Task: estimate the r²SCAN shifted to the HSE06 gap + SOC result for tetragonal Mo2BiAgO8 [#119].
Answer: RI (long-wavelength limit) 2.18, high-frequency dielectric constant 4.74, 589 nm refractive index 2.26, long-wavelength refractive-index anisotropy 0.145, 589 nm birefringence 0.178 and ν_d 18

Task: estimate the r²SCAN+rVV10 shifted to the HSE06 gap result for trigonal BiSeAt [#156].
Answer: RI (long-wavelength limit) 3.41, high-frequency dielectric constant 11.6, 589 nm refractive index 4.56, long-wavelength refractive-index anisotropy 0.205, 589 nm birefringence 0.747 and lowest photon energy with direct absorption coefficient α_dir ≥ 1 μm⁻¹ 1.93 eV

Q: What does r²SCAN+U+rVV10 shifted to the HSE06 gap give for monoclinic CoK2I4 [#11]?
A: The RI (long-wavelength limit) is 1.85, the high-frequency dielectric constant is 3.44, the 589 nm refractive index is 1.91, the long-wavelength refractive-index anisotropy is 0.002, the 589 nm birefringence is 0.005 and the ν_d is 19.

Q: What does r²SCAN shifted to the HSE06 gap give for rhombohedral Pb8InRb5 [#166]?
A: The RI (long-wavelength limit) is 5.37, the high-frequency dielectric constant is 28.8, the 589 nm refractive index is 2.74, the long-wavelength refractive-index anisotropy is 1.438, the 589 nm birefringence is 1.748 and the lowest photon energy with direct absorption coefficient α_dir ≥ 1 μm⁻¹ is 0.44 eV.

Task: estimate the r²SCAN shifted to the HSE06 gap result for monoclinic UO10H2S2 [#14].
Answer: RI (long-wavelength limit) 1.62, high-frequency dielectric constant 2.61, 589 nm refractive index 1.63, long-wavelength refractive-index anisotropy 0.058, 589 nm birefringence 0.056 and ν_d 48

Task: estimate the r²SCAN shifted to the HSE06 gap result for tetragonal Np2AgLiO2Te2 [#115].
Answer: RI (long-wavelength limit) 2.68, high-frequency dielectric constant 7.19, 589 nm refractive index 2.95, long-wavelength refractive-index anisotropy 0.039, 589 nm birefringence 0.076 and lowest photon energy with direct absorption coefficient α_dir ≥ 1 μm⁻¹ 2.45 eV

Q: What does r²SCAN shifted to the HSE06 gap give for monoclinic CdSO4·H2O [#14]?
A: The RI (long-wavelength limit) is 1.63, the high-frequency dielectric constant is 2.66, the 589 nm refractive index is 1.65, the long-wavelength refractive-index anisotropy is 0.048, the 589 nm birefringence is 0.049 and the ν_d is 72.
In the lab, CdSO4·H2O (P21/c) shows a refractive index of 1.642 (powder, at 589 nm, greatest principal value, grain immersion in white light).

Task: estimate the r²SCAN+rVV10 shifted to the HSE06 gap result for trigonal MnCdMgTe3 [#156].
Answer: RI (long-wavelength limit) 2.48, high-frequency dielectric constant 6.17, 589 nm refractive index 2.72, long-wavelength refractive-index anisotropy 0.016, 589 nm birefringence 0.040 and lowest photon energy with direct absorption coefficient α_dir ≥ 1 μm⁻¹ 2.56 eV

Task: estimate the r²SCAN+rVV10 shifted to the HSE06 gap result for Tl2Ca(SeO3)2 [C2/m].
Answer: RI (long-wavelength limit) 2.05, high-frequency dielectric constant 4.20, 589 nm refractive index 2.12, long-wavelength refractive-index anisotropy 0.121, 589 nm birefringence 0.124 and ν_d 20

Task: estimate the r²SCAN shifted to the HSE06 gap result for cubic TcUK2O6 [#225].
Answer: RI (long-wavelength limit) 2.40, high-frequency dielectric constant 5.75, 589 nm refractive index 2.63, lowest photon energy with direct absorption coefficient α_dir ≥ 1 μm⁻¹ 2.54 eV, calculated absorption threshold measured from the band-gap energy 0.70 eV and lowest photon energy with direct absorption coefficient α_dir ≥ 10 μm⁻¹ 2.93 eV

Task: estimate the r²SCAN shifted to the HSE06 gap + SOC result for KAt [Fm-3m].
Answer: RI (long-wavelength limit) 1.85, high-frequency dielectric constant 3.41, 589 nm refractive index 1.92, ν_d 14, lowest photon energy with direct absorption coefficient α_dir ≥ 1 μm⁻¹ 3.10 eV and calculated absorption threshold measured from the band-gap energy 0.02 eV

Q: What does r²SCAN+rVV10 shifted to the HSE06 gap give for orthorhombic InAgLa2Se5 [#62]?
A: The RI (long-wavelength limit) is 3.00, the high-frequency dielectric constant is 8.99, the 589 nm refractive index is 3.40, the long-wavelength refractive-index anisotropy is 0.066, the 589 nm birefringence is 0.186 and the lowest photon energy with direct absorption coefficient α_dir ≥ 1 μm⁻¹ is 1.63 eV.

Task: estimate the r²SCAN+rVV10 shifted to the HSE06 gap result for triclinic C17H14CoN2O4 [#2].
Answer: RI (long-wavelength limit) 1.83, high-frequency dielectric constant 3.36, 589 nm refractive index 1.89, long-wavelength refractive-index anisotropy 0.400, 589 nm birefringence 0.470 and ν_d 17

Q: What does r²SCAN+rVV10 shifted to the HSE06 gap give for rhombohedral SnTb2I2 [#166]?
A: The RI (long-wavelength limit) is 3.80, the high-frequency dielectric constant is 14.4, the 589 nm refractive index is 2.17, the long-wavelength refractive-index anisotropy is 1.258, the 589 nm birefringence is 1.826 and the lowest photon energy with direct absorption coefficient α_dir ≥ 1 μm⁻¹ is 0.75 eV.

Task: estimate the r²SCAN shifted to the HSE06 gap result for Cu2ZnSnSe3S [P1].
Answer: RI (long-wavelength limit) 3.09, high-frequency dielectric constant 9.55, 589 nm refractive index 3.78, long-wavelength refractive-index anisotropy 0.053, 589 nm birefringence 0.392 and lowest photon energy with direct absorption coefficient α_dir ≥ 1 μm⁻¹ 0.95 eV

Task: estimate the r²SCAN+rVV10 shifted to the HSE06 gap result for monoclinic Hf3Sr2S8 [#12].
Answer: RI (long-wavelength limit) 2.43, high-frequency dielectric constant 5.92, 589 nm refractive index 2.62, long-wavelength refractive-index anisotropy 0.115, 589 nm birefringence 0.178 and lowest photon energy with direct absorption coefficient α_dir ≥ 1 μm⁻¹ 2.77 eV

Task: estimate the r²SCAN+rVV10 shifted to the HSE06 gap result for PtSeO3 [P21/m].
Answer: RI (long-wavelength limit) 2.21, high-frequency dielectric constant 4.87, 589 nm refractive index 2.29, long-wavelength refractive-index anisotropy 0.247, 589 nm birefringence 0.286 and ν_d 19

Q: What does r²SCAN+rVV10 shifted to the HSE06 gap give for AgSc5Se8 [F-43m]?
A: The RI (long-wavelength limit) is 2.68, the high-frequency dielectric constant is 7.19, the 589 nm refractive index is 3.01, the lowest photon energy with direct absorption coefficient α_dir ≥ 1 μm⁻¹ is 2.37 eV, the calculated absorption threshold measured from the band-gap energy is 0.29 eV and the lowest photon energy with direct absorption coefficient α_dir ≥ 10 μm⁻¹ is 2.97 eV.

Task: estimate the r²SCAN+U shifted to the HSE06 gap result for orthorhombic CrEuGeO5 [#55].
Answer: RI (long-wavelength limit) 2.35, high-frequency dielectric constant 5.53, long-wavelength refractive-index anisotropy 0.473, 589 nm birefringence 1.926, lowest photon energy with direct absorption coefficient α_dir ≥ 1 μm⁻¹ 1.81 eV and calculated absorption threshold measured from the band-gap energy 0.01 eV

Task: estimate the r²SCAN+rVV10 shifted to the HSE06 gap result for triclinic C8H14CaN4O8S2 [#2].
Answer: RI (long-wavelength limit) 1.81, high-frequency dielectric constant 3.27, 589 nm refractive index 1.86, long-wavelength refractive-index anisotropy 0.385, 589 nm birefringence 0.435 and ν_d 20

Task: estimate the r²SCAN shifted to the HSE06 gap result for tetragonal CeTl2O2F2 [#139].
Answer: RI (long-wavelength limit) 2.03, high-frequency dielectric constant 4.13, 589 nm refractive index 2.10, long-wavelength refractive-index anisotropy 0.141, 589 nm birefringence 0.164 and ν_d 21

Task: estimate the r²SCAN shifted to the HSE06 gap result for K2DyNpO6 [Fm-3m] (remark: 4f levels left out).
Answer: RI (long-wavelength limit) 2.02, high-frequency dielectric constant 4.07, 589 nm refractive index 2.09, ν_d 18, lowest photon energy with direct absorption coefficient α_dir ≥ 1 μm⁻¹ 3.94 eV and calculated absorption threshold measured from the band-gap energy 0.84 eV

Task: estimate the r²SCAN+rVV10 shifted to the HSE06 gap result for orthorhombic Pb4CaS5 [#71].
Answer: RI (long-wavelength limit) 3.29, high-frequency dielectric constant 10.9, 589 nm refractive index 3.98, long-wavelength refractive-index anisotropy 0.176, 589 nm birefringence 0.327 and lowest photon energy with direct absorption coefficient α_dir ≥ 1 μm⁻¹ 1.57 eV

Q: What does r²SCAN shifted to the HSE06 gap give for tetragonal V2YGdO8 [#119]?
A: The RI (long-wavelength limit) is 2.04, the high-frequency dielectric constant is 4.15, the 589 nm refractive index is 2.09, the long-wavelength refractive-index anisotropy is 0.164, the 589 nm birefringence is 0.179 and the ν_d is 28.